formula; symmetry; method; remark; formation enthalpy [eV/atom]; observed
calcium vanadium oxide (Ca2VO4); I4/mmm, no. 139; r2SCAN; -; -3.1; -
Zr2Co; I4/mcm; r2SCAN; -; -0.2; formation enthalpy = -79.19 kJ/mol (298 K, direct synthesis calorimetry)
VNO; I41md, no. 109; RPA@r2SCAN; -; -1.3; -
Ga3B2As4Sb; Cm, no. 8; LDA; doubtful: it includes the strain energy of another functional's geometry; 0.0; -
ilmenite-type magnesium titanate; -; optB86b-vdW; -; -3.2; formation enthalpy = -1571.8 kJ/mol (298 K)
Cd3Zn2Al; Cmmm; PBEsol; -; 0.1; -
platinum ditelluride; R-3m, no. 166; r2SCAN+rVV10; -; -0.4; PtTe2 (P-3m1): formation enthalpy = -81 kJ/mol (powder, 298.15 K, calorimetry)
intermetallic Nb6CoGa2; P-62m, no. 189; r2SCAN; -; -0.3; -
CuCNSe; R3m, no. 160; PET-OMat-S+D3(BJ) (machine-learned potential); -; 0.3; -
platinum nickel oxide (PtNi3O6); R3, no. 146; PBEsol; -; -0.7; -
AgNiCl4; P2/m; r2SCAN+U+rVV10; -; -0.7; -
intermetallic Ti3Mo; I4/mmm, no. 139; LDA; doubtful: it includes the strain energy of another functional's geometry; 0.1; -
IrTeSe4; C2/m; r2SCAN+rVV10; -; -0.2; -
NaCdPSe4; I-4, no. 82; r2SCAN+rVV10; -; -0.5; -
cesium rubidium telluride (CsRbTe5); Cm, no. 8; r2SCAN+rVV10; -; -0.7; -
B2 IrAl; -; vdW-DF2; -; -0.9; formation enthalpy = -185.5 kJ/mol (powder, direct synthesis calorimetry)
Dy2Ti2O5Se2; I4/mmm; r2SCAN; -; -3.1; -
MgPb2SeTe2; Immm, no. 71; r2SCAN; -; -0.7; -
potassium rhodium sulfide (KRhS2); R-3m, no. 166; r2SCAN; -; -0.6; -
plutonium tantalum sulfide (PuTa4S8); C2/m, no. 12; r2SCAN; -; -1.4; -
strontium platinum gold nitride (Sr2PtAuN); P4/mmm, no. 123; r2SCAN; -; -0.8; -
CaYAuSn; F-43m; r2SCAN; -; -0.8; -
TiNiAl2; P3m1; PET-OMat-S (machine-learned potential); -; -0.2; -
intermetallic Nb2NiCu; P4/mmm, no. 123; r2SCAN; -; 0.0; -
indium gallium nitride (InGa2N3); Cmc21, no. 36; HSE06; -; -0.3; -
Te2Se2O3; P1; r2SCAN+rVV10; -; -0.7; -
sodium samarium dysprosium selenide (Na3SmDy2Se6); C2/m, no. 12; r2SCAN+rVV10; -; -2.0; -
calcium plutonium chloride (CaPuCl6); R-3, no. 148; r2SCAN+rVV10; -; -2.4; -
cesium lanthanum sulfate; P21/c, no. 14; r2SCAN; -; -2.3; -
intermetallic In2Au2Sn; P-3m1, no. 164; MACE-MPA-0 (machine-learned potential); -; -0.2; -
intermetallic Pd15Cu4Ag; P4/mmm, no. 123; r2SCAN; -; -0.1; -
In4NAs2Sb; R3m, no. 160; r2SCAN; -; -0.1; -